First-principles data

[r2SCAN] Ti5Al2C3 MAX phase: average volume per atom = 13.2 Å3/atom
[r2SCAN] WMn2B2 (#38): average volume per atom = 10.2 Å3/atom
[HSE06] BeAsP (#4): average volume per atom = 18.7 Å3/atom
[r2SCAN] NaZrS2 (#164): average volume per atom = 20.1 Å3/atom
[PBEsol] GaAlP2 (P-4m2), +1% biaxial strain in the (001) plane: average volume per atom = 20.5 Å3/atom
[CHGNet 0.3.0 (machine-learned potential)] AlAg (#166): average volume per atom = 16.9 Å3/atom
[r2SCAN] Cu4AsO8 (#160): average volume per atom = 10.7 Å3/atom
[r2SCAN] Lu6NiGa2 (#71): average volume per atom = 23.4 Å3/atom
[PET-OMAD-S (machine-learned potential)] defect chalcopyrite CdGa2Se4 (I-4): average volume per atom = 25.3 Å3/atom; vs lab value: volume = 25.28 Å³/atom (diffraction)
[LDA] palladium(II) sulfide (#131): average volume per atom = 18.0 Å3/atom; vs lab value: PdS (P42/m): volume = 17.07 Å³/atom (diffraction)
[PET-OMAD-S (machine-learned potential)] TiRu (R-3m): average volume per atom = 14.1 Å3/atom; vs lab value: TiRu (Pm-3m): volume = 14.47 Å³/atom (diffraction)
[r2SCAN] cubic Laves phase LuAl2 (Fd-3m): average volume per atom = 19.1 Å3/atom